First-principles data

r2SCAN with HSE06 band edges gives interstitial Ge in clinopyroxene MgGeO3 (C2/c) (in the growth that favours it most) (remark: further charges may be stable) a charge-state +3 formation energy (EF at the VB maximum) of -1.76 eV, a charge-state +2 formation energy (EF at the VB maximum) of -0.30 eV, a charge-state +1 formation energy (EF at the VB maximum) of 3.00 eV and a charge-state 0 formation energy (EF at the VB maximum) of 5.84 eV.
a dielectric-dependent hybrid with spin–orbit coupling predicts that KNbO3/Ba0.5Sr0.5Hf0.75Ti0.25O3 (substrate: Ba0.5Sr0.5Hf0.75Ti0.25O3(001)) (remark: this method failed a lab check: barrier for electrons) has a conduction-band edge of Ba0.5Sr0.5Hf0.75Ti0.25O3 above that of KNbO3 of 1.347 eV.
r2SCAN+rVV10 gives V2Ti2O7 (P-1) a maximum local spin moment of 1.516 μB.
r2SCAN+U+rVV10 shifted to the HSE06 gap predicts that ZnMn5Cl12 (C2/m) has an absorption threshold for vertical transitions at α = 1 μm⁻¹ of 5.49 eV, a calculated absorption onset relative to the band gap of 0.90 eV, an absorption threshold for vertical transitions at α = 10 μm⁻¹ of 6.39 eV, a coefficient of direct absorption for 589 nm light of 0.00 per μm and an ideal solar conversion efficiency of a 0.5 micron thick PV cell without phonon-assisted absorption of 0.0 %.
r2SCAN+rVV10 predicts that Zr (0001) (P6_3/mmc)/InGaP2 (112) (P-4m2) [zincblende (110)] has a shortest distance across the interface of 2.62 angstrom and an interface dipole potential of 0.00 eV.
r2SCAN predicts that CaRh2As2 (P4/nmm) (remark: metallic, and in good metals electrons carry most of the heat) has a K/G of 3.71, a speed of longitudinal sound waves of 4.87 km/s, a sound velocity vT (shear mode) of 2.17 km/s, a vm of 2.45 km/s, a Debye characteristic temperature of 278 K and a minimal lattice thermal conductivity (k_min) of 0.75 W/(m K).
r2SCAN gives the complex formed by a vacancy on the In sublattice and a vacancy on the O sublattice in bixbyite indium oxide (remark: the host may rearrange around v_In–v_O(+3); the host may rearrange around v_In(+1)) a complex binding energy for (V_{In}-V_{O})³⁺ formed from V_{In}⁺ + V_{O}²⁺ (positive if bound) of 0.78 eV.
r2SCAN with spin–orbit coupling gives Cr2NiIr2 (C2/m) a mL(Cr) with the spin axis along [0.60 0 1] of 0.038 μB and an orbital moment μL of Cr with magnetisation parallel to [2 0 −1] of 0.043 μB.
r2SCAN gives Y3Zn9Ge2 (Immm) a reflectivity (450 nm) of 57 %, a reflectivity (550 nm) of 58 %, a reflectivity (633 nm) of 57 % and a reflectivity (650 nm) of 57 %.
HSE06 gives LiCuVO4 (Imma) a calculated minimum direct energy gap of 3.46 eV. When LiCuVO4 (Imma) is measured, the optical gap is 2.15 eV (single crystal, along b, ellipsometry on cooling).
r2SCAN+rVV10 gives K3BS3 (P2_1/c) a K root mean square displacement (1D RMSD) at 0 K of 0.067 angstrom, a B root mean square displacement (1D RMSD) at 0 K of 0.064 angstrom and a S root mean square displacement (1D RMSD) at 0 K of 0.063 angstrom.
r2SCAN gives Rh6Sn3B2Bi2 (P-62m) a total DOS at the Fermi energy calculated with SOC of 0.38 per eV per atom.
r2SCAN shifted to the HSE06 gap predicts that niobium oxynitride (Fdd2) has a calculated absorption onset relative to the band gap of 0.16 eV, an absorption threshold for vertical transitions at α = 10 μm⁻¹ of 2.91 eV, a coefficient of direct absorption for 589 nm light of 0.00 per μm and an ideal solar conversion efficiency of a 0.5 micron thick PV cell without phonon-assisted absorption of 15.5 %.
r2SCAN+rVV10 gives AuSn (10-11) (P6_3/mmc)/InP (110) (F-43m) (remark: this method failed a lab check: work of separation) a work of separation (WoS) of 0.93 J m⁻².
r2SCAN predicts that Sr6ScAl(BO3)6 (R-3) has a frequency of the strongest IR mode of 1220 cm⁻¹, an integrated IR intensity (strongest peak) of 5802 km/mol, a total integrated IR intensity of 24340 km/mol and an ωLO,max of 1359 cm⁻¹.
r2SCAN gives the Ga 2p core level of Mn2TiGa (P4/mmm) (reference: gallium, in space group 64) a core-level binding energy referenced to the Fermi level of 1115.90 eV, a XPS chemical shift of -0.50 eV, an initial-state shift of -0.52 eV and a screening contribution to ΔEB of 0.02 eV.
LDA gives Mn2SbBi (R-3m) a net spin moment of 1.89 μB/atom.
r2SCAN predicts that La3YCo2 (C2/m) has a bare plasma frequency ωpl of 2.39 eV, a r.m.s. Fermi speed of 2.57 ×10⁵ m/s, a ρ0 × λ of 24.2 ×10⁻¹⁶ Ω m², an ωp,min of 2.02 eV, a largest principal plasma frequency of 2.62 eV and a figure of merit ρλ along the optimal transport axis of 20.9 ×10⁻¹⁶ Ω m².
r2SCAN predicts that a (110) slab of Bi3AlO6 (Cmc2_1) (O-terminated, with Bi, O and Al beneath) has a position of filled surface states above the valence band edge of 0.21 eV and a direction-averaged surface stress (tensile positive) of 0.0 N/m.
r2SCAN+U gives NiTiF6 (R-3) (at 300 K) a percentage ratio of third-order to harmonic forces under classical thermal sampling of 19, a percentage of the inverse lifetime of heat-carrying phonons due to four-phonon collisions of 14 and a coherence contribution to lattice thermal conductivity in percent of 6.
r2SCAN+rVV10 predicts that C3H6BrLiN2 (P21/c) has an occupation n_2p per C atom of 2.7, a VBM-referenced center of mass of the occupied C 2p partial DOS of -4.98 eV, an occupation n_2p per N atom of 3.3, a VBM-referenced center of mass of the occupied N 2p partial DOS of -3.79 eV, an occupation n_1s per H atom of 0.6 and a VBM-referenced center of mass of the occupied H 1s partial DOS of -5.03 eV.
r2SCAN predicts that LaY3Rh4 (R-3m) has a C_abs/V of a small sphere in water (400–700 nm) of 20 μm²/μm³ and a C_abs/V of a small sphere in water (700–1350 nm) of 6.5 μm²/μm³.
r2SCAN predicts that CuAu8Zn2 (C2/m) has a formation enthalpy of -0.10 eV per atom.
r2SCAN predicts that Mg2Al2O5 (Pbam) has a volume per atom of 8.9 A^3/atom.